Compound, Symmetry, System, Method, Computed band-gap energy [eV], expt.
Ba₂AuIn₃, Cm, -, r2SCAN, 0.0, -
Zr₈Ni₃Ag, P4/mmm, -, r2SCAN, 0.0, -
Cs2AgU3S8, Cm, -, HSE06, 0.2, -
CaMn2(P2O7)2, P1, -, r2SCAN+U, 1.7, -
TiTe₂, R3̄m, -, optB86b-vdW, 0.0, "TiTe2 (P-3m1): band gap 0 eV (metallic, no gap)"
C₆H₁₀Cl₂N₂O, P1̄, -, HSE06, 4.6, -
SrAg₂V₄O₁₂, P4/nbm, -, HSE06, 3.3, -
LaCrSe₃, Pnma, -, HSE06, 0.3, -
Sb2AsTe, R-3m, on the lattice of Bi2AsTe, PBEsol, 0.0, -
KMnNpSe₃, P2₁/m, -, r2SCAN+rVV10, 0.7, -
RbLiCl₂, P4/nmm, -, LDA, 4.5, -
CsSn₂(AsO₄)₃, R3̄c, -, HSE06, 4.2, -
Bi₂(SO₄)₃, R3̄, -, HSE06, 6.0, -
Pb₃MgNb₂O₉, Cm, -, HSE06, 3.4, "Pb3MgNb2O9 (alloy, Pm-3m): band gap 3.41 eV (spectroscopic ellipsometry)"
Zr2InN, P63/mmc, +2% biaxial strain in the (11-20) plane, r2SCAN+SOC, 0.0, -
Li₄Sr₃Si₂N₆, C2/m, -, HSE06, 3.2, -